Compound & Symmetry & System & Theory & Atomic volume [Å^3/atom] & lab value \\
\hline
BeBr$_2$ (beryllium bromide) & P4$_2$/nmc & - & r2SCAN+rVV10 & 23.7 & BeBr2 (Ibam): volume 26.77 Å³/atom (diffraction) \\
YAg$_2$ & I4/mmm & - & HSE06+D3 & 20.2 & - \\
Pt$_{13}$As$_2$S$_{24}$ & C2/m & - & r2SCAN meta-GGA & 20.3 & - \\
In$_4$BAs$_4$Sb & R3m & - & PET-OMat-S (machine-learned potential) & 27.8 & - \\
La2Ni4Ge3Si & P-4m2 & - & r2SCAN meta-GGA & 16.8 & - \\
Na$_3$Pd$_4$Sc$_3$Te$_{14}$ & R3m & - & r2SCAN+rVV10 & 26.6 & - \\
C$_{18}$H$_{14}$N$_4$S$_3$ & C2/c & - & r2SCAN+rVV10 & 10.4 & - \\
ZnHgS2 & I-42d & - & r2SCAN meta-GGA & 22.5 & - \\
Ca (calcium) & I4/mmm & - & r2SCAN meta-GGA & 43.3 & Ca (Fm-3m): volume 43.34 Å³/atom (diffraction) \\
Sc$_2$IrCu & Fm-3m & under biaxial strain of +1.6% in the (110) plane & DFT (PBEsol) & 16.6 & - \\
CoPdNi$_2$ & R3m & under biaxial strain of +2.4% in the (0001) plane & HSE06 hybrid DFT & 13.3 & - \\
β-gallium nitride & - & under biaxial strain of -3% in the (110) plane & r2SCAN+D3(BJ) & 10.9 & unstrained GaN (P63mc): volume 11.52 Å³/atom (diffraction) \\
Pu$_3$B$_2$N$_4$ & Immm & - & r2SCAN meta-GGA & 12.5 & - \\
Ca$_2$AuCu & Fm-3m & - & vdW-DF-cx & 22.3 & - \\
Be3ZnSeTe3 & Pm & +1% biaxial strain in the (100) plane & DFT (PBEsol) & 22.5 & - \\
RuPt & Pmmn & - & SOGGA & 14.0 & - \\
Nb$_2$RuNi & P4/mmm & - & HSE06 hybrid DFT & 14.7 & - \\
northupite (Na$_3$Mg(CO$_3$)$_2$Cl) & - & - & r2SCAN meta-GGA & 13.2 & volume 13.39 Å³/atom (diffraction) \\
CoAu$_3$Ta$_4$ & P-3m1 & - & DFT (PBEsol) & 18.6 & - \\
Na2ThBr3Cl3 & P31m & - & HSE06+D3(BJ) & 29.4 & - \\
In$_4$Te$_2$SeS & R3m & - & rVV10 & 32.8 & - \\
Al2Ga2TeSSe4 & Pm, No. 6 & - & HSE06+D3(BJ) & 22.3 & - \\
AlB2-type BaGa$_2$ & P6/mmm & - & OFR2 & 27.7 & - \\
YInSe2 & R3m & - & HSE06 hybrid DFT & 28.9 & - \\
Ba$_2$GaAsO & P2$_1$/m & - & r2SCAN+rVV10 & 26.9 & - \\
Sb2Ga2SSe5 & P-3m1 & -0.5% uniaxial strain along [11-20] & rev-vdW-DF2 & 24.0 & - \\
Ba$_2$InBi$_2$ & P4/mbm & - & r2SCAN+rVV10 & 38.2 & - \\
Ba$_2$Au & P-3m1 & - & r2SCAN meta-GGA & 50.5 & - \\
ZnGa$_2$GeO$_6$ & P-3m1 & - & PBEsol+U+D3(BJ) & 10.9 & - \\
ZrTi$_2$Te$_6$ & P-31m & - & DFT-LDA & 26.3 & - \\
MnRh$_2$O$_5$H & P6$_3$/mmc & - & r2SCAN meta-GGA & 9.8 & - \\
Li2GaAlSi2 & P-4m2, No. 115 & - & r2SCAN meta-GGA & 17.0 & - \\